Computed values

a learned potential, on a structure that the potential relaxed and DFT didn't gives CaLi2MgN2 (space group P21/m, #11) a V_MLIP (MLIP-relaxed geometry, not DFT-relaxed) of 12.21 Å^3/atom, a formation energy from a machine-learning potential on its own relaxed structure without DFT relaxation of -0.706 eV atom⁻¹ and an energy relative to competing phases from a machine-learning potential, on a geometry optimized with the potential but not with DFT of 43 meV per atom.

r2SCAN gives IrB (space group Cmcm) a mean absorption cross section per unit volume of a small sphere in water at wavelengths from 700 to 1350 nm of 2.9 μm² per μm³ and a mean absorption cross section per unit volume of a small sphere in water at wavelengths from 400 to 700 nm of 7.3 μm² per μm³.

r²SCAN, for the best-conducting or the mean polarisation predicts that Al6Au2Pt (space group I4/mmm, #139) has an Epl of the lowest plasmon mode (best-conducting or average polarization) of 2.58 eV.

r2SCAN predicts that cubic CoO (space group Fm-3m, #225) has a cell volume per atom of 9.5 Å^3/atom. In the lab, CoO (Fm-3m) shows a volume of 9.71 Å³/atom (diffraction).

r²SCAN linear response, Monte Carlo predicts that CrO6OsSr2 (space group R-3, #148) (transition: Curie) has a TC from linear-response Jij of 564 K. When it is measured, the Curie temperature is 725 K.

PET-OMAD-S (machine-learned potential) predicts that L12 LuPt3 has a cell volume per atom of 16.4 Å^3/atom. In experiments on it, the volume is 16.33 Å³/atom (diffraction).

HSE06 predicts that Ge2O5Sr (space group Pbam, #55) has a computed smallest direct band-gap energy Eg,dir of 4.27 eV, a density ρ of 5.62 g/cm^3 and a signed distance to the hull of all other phases (positive above) of 59 meV per atom.

HSE06@PBE predicts that Li2Na2SeTe (space group R3m, #160) has a computed band gap of 2.91 eV.

PBE gives Cs4I2Pt (space group Imma, #74) a cell volume per atom of 66.8 Å^3/atom.

r2SCAN gives Pt5TlSi (space group P4/mmm) a root mean square Fermi velocity of 5.39 10⁵ m/s.

PET-OMat, Reuss's bound at 300 K, on a structure that the potential relaxed and DFT didn't predicts that CaNd3O (space group Pm-3m, #221) has a MLIP-predicted bulk modulus (Reuss average) at 300 K of 46.1 GPa.

HSE06 gives BiCdO3 (space group R3, #146) a computed band gap of 1.58 eV.

HSE06 predicts that P4Ru (space group P21/c, #14) has a computed band gap of 1.84 eV. In the lab, P4Ru (r, CdP4 type, P21/c) shows a band gap of 0.38 eV (powder, 300 to 500 K, thermal gap, twice the resistivity activation energy, resistivity vs temperature).

r2SCAN gives LiNiSiZn (space group F-43m, #216) a cell volume per atom of 11.6 Å^3/atom.

PBEsol predicts that B3BeW2 (space group Pmm2, #25) has a formation energy from the elements of -0.21 eV atom⁻¹.

r²SCAN+rVV10 gives KGeCl3 (space group P212121) a density ρ of 2.66 g/cm^3 and a cohesive energy per atom of 3.31 eV atom⁻¹.

r2SCAN predicts that Ba4O7Ti2 (space group C2/m, #12) has a density ρ of 5.79 g/cm^3, a signed distance to the hull of all other phases (positive above) of 45 meV per atom, a cohesive energy per atom of 5.93 eV atom⁻¹ and a density of states at the Fermi level of 0.13 per eV per atom.

PBE+D3(BJ) gives a sheet of VSn4S10 (space group C2/m) (2 layers) (remark: doubtful: the cells may differ in a second way, such as a distortion that only some of them made, so their differences needn't come from the stated change) an energy of cleavage of 0.32 J m-2.

r2SCAN gives Li2Mn2Hg13O3 (space group Cm) a cell volume per atom of 20.2 Å^3/atom.

LDA predicts that cubic CTa (+1.6% (001) biaxial strain, out-of-plane dimension fixed) has a resistivity–mean free path product in the basal plane of 7.028 10⁻¹⁶ Ω m², a ρ0λ along c of 7.026 10⁻¹⁶ Ω m², an elastic strain energy of 15.00 meV per atom and an average of the two in-plane principal stresses (tension taken as positive) of 13.48 GPa.

r2SCAN predicts that TiRhAs (space group F-43m) has a density ρ of 7.47 g/cm^3 and a cohesive energy per atom of 5.34 eV atom⁻¹.

r2SCAN predicts that KAuSe (space group Pmma) has a computed band gap of 1.34 eV.

PBE predicts that GeO2 (space group P42/mnm, #136) (lattice parameters set to OsO2 values) (remark: without LO-TO splitting) has an ω_max(Γ) of 685 1/cm. Experiment gives unstrained GeO2 (rutile-type, P42/mnm) a highest zone-centre phonon of 873 cm⁻¹ (300 K, micro-Raman spectroscopy).

PBEsol gives CLi2N2 (space group I4/mmm, #139) (+2% [001] uniaxial strain) a K0 of 50 GPa.